DFT results

Compound, Symmetry, Case, Theory, Remark, Result, experimental value
CSi3, "R-3, No. 148", -, r2SCAN, doubtful, electronic density of states near the Fermi level (within about 0.4 eV) 0.125 states/eV per atom, -
"crystal of SnS with sodium doping of 10^17.9 per cm³, thermally annealed at 275 °C following 295 °C growth at anion share 1 under hydrogen at 10^−2.5 bar", -, -, r²SCAN, "hydrogen from H2 or its compound with the anion, whichever gives it the lower chemical potential", common logarithm of the number of holes per cubic centimeter 19.42; acceptor level above the valence band maximum 0.00141 eV; log₁₀ solid solubility (cm⁻³) 20.08; chemical potential excess over saturation -0.359 eV, -
CsRbO2, "Pmmn, No. 59", -, r2SCAN, -, calculated E_g (direct) 2.26 eV, -
Ru2Si, "P-62m, No. 189", -, LDA, -, electronic density of states near the Fermi level (within about 0.2 eV) 0.744 states/eV per atom, -
ZnHfTeO6, "P321, No. 150", -, r²SCANh, -, formation energy from the elements -2.1 eV atom⁻¹, -
antifluorite Li2Te, Fm-3m, -1.2% uniaxial strain along [111], PBE+D3, doubtful, cell volume per atom 17 Å³ per atom, unstrained Li2Te (Fm-3m): volume = 22.93 Å³/atom (diffraction)
Li2BeO2, I-42d, -, r²SCANh, -, magnetic moment 0.0 μB/atom, -
BaLaScO4, "P4/nmm, No. 129", -, r2SCAN, -, crystal density 5.74 g/cm3; ΔE vs. competing phases 18 meV atom⁻¹; cohesion energy 6.59 eV atom⁻¹, -
rutile germanium(IV) oxide, "P42/mnm, No. 136", +1.5% biaxial strain in the (001) plane, PBE+D3(BJ), -, calculated E_g (direct) 1.003 eV, "unstrained GeO2 (rutile, P42/mnm): band gap = 4.68 eV"
Ca2MgGaN3, Cm, -, LDA, -, formation energy from the elements -1.0 eV atom⁻¹, -
lead monoselenide (PbSe), -, "isolated sheet, two layers, turned 180°, Pb over a hollow", rev-vdW-DF2, -, bilayer E_bind per unit area 0.299 J/m2, -
potassium lithium yttrium fluoride (KLiYF5), "P21/c, No. 14", -, r2SCAN, -, cell volume per atom 14 Å³ per atom, volume = 13.68 Å³/atom (diffraction)